DFT results

When NiGaF6 (R-3) (at 600 K) is calculated with r²SCAN+U, the lattice thermal conductivity within one 100 nm grain (a) is 4.1 W/(m K), the lattice thermal conductivity within one 100 nm grain (b) is 4.1 W/(m K) and the lattice thermal conductivity within one 100 nm grain (c) is 5.5 W/(m K).
We ran r2SCAN meta-GGA on K2CaP2O6 (C2/m) and found that its net magnetic moment is 0.00 μB per atom.
When Si(111) (Fd3̄m) covered by Ba₂HfS₄(001) (I4/mmm), lattice match 3 is calculated with r²SCAN+rVV10, the shortest distance across is 2.20 Å.
We ran r2SCAN meta-GGA on Ca₂Pt₆SiB (#166) and found that its field gradient Vzz (Ca) is 0.94 ×10²¹ V/m², its field gradient's asymmetry (Ca) is 0.00, its quadrupole coupling size (Ca) is 0.927 MHz, its highest NQR line (Ca) is 0.199 MHz, its field gradient Vzz (Si) is -5.39 ×10²¹ V/m² and its field gradient's asymmetry (Si) is 0.00.
When barium zinc silicide (BaZn₂Si) (#63) is calculated with HSE06 hybrid DFT, the calculated band gap is 0.00 eV.
When HfMo₄ intermetallic (#12) is calculated with r2SCAN meta-GGA, the reflectance (450 nm) is 59 %, the reflectance (550 nm) is 60 %, the reflectance (633 nm) is 61 % and the reflectance (650 nm) is 62 %.
We ran DFT-LDA on Ag4SnSb (P4mm) and found that its density of states within about 0.4 eV of the Fermi level is 0.316 states/eV per atom.
We ran r²SCAN+rVV10 on manganese palladium telluride (MnPd₂Te₃) (#11) and found that its mean Bader basin volume (Mn) is 12.7 Å³, its mean Bader basin volume (Pd) is 18.8 Å³ and its mean Bader basin volume (Te) is 30.3 Å³.
We ran r2SCAN meta-GGA on FePd₃ intermetallic (#59) and found that its nearest neighbours (Fe–Pd) is 2.71 Å and its nearest neighbours (Pd–Pd) is 2.71 Å.
We ran r²SCAN+rVV10 on europium gold chloride (EuAu₂Cl₈) (#97) and found that its field gradient Vzz (Cl) is 25.7 ×10²¹ V/m² and its field gradient's asymmetry (Cl) is 0.24.
We ran r²SCAN+U on thallium neptunium fluoride (Tl₂NpF₆) (#63) and found that its electrons per atom (filled shells, Np 5f) is 3.6, its band centre from the valence band top (filled shells, Np 5f) is -0.94 eV, its electrons per atom (filled shells, F 2p) is 5.5 and its band centre from the valence band top (filled shells, F 2p) is -3.52 eV.
When C₇H₆AgNO₂ (#33) is calculated with HSE06 hybrid DFT, the calculated band gap is 3.69 eV.
We ran r2SCAN meta-GGA on Ru₂WAl intermetallic (#225) and found that its mean Bader charge (Ru) is -1.34 e, its mean Bader charge (W) is 0.71 e and its mean Bader charge (Al) is 1.97 e.
When Ruddlesden–Popper Sr₃Ti₂O₇ is calculated with r2SCAN meta-GGA, the volume is 12.9 Å³ per atom. Experimentally, Sr3Ti2O7 (I4/mmm) has a volume of 12.92 Å³/atom (diffraction).
We ran HSE06 hybrid DFT on HfZr₃Sb₂P₂ (#156) and found that its density of states within about 0.2 eV of the Fermi level is 0.191 states/eV per atom.
When the (0 1 1) facet of Cu₄P₃Se₄ (#2) (terminated by Se over Cu, from the bulk band edges) is calculated with r2SCAN meta-GGA, the surface ionization energy is 4.92 eV.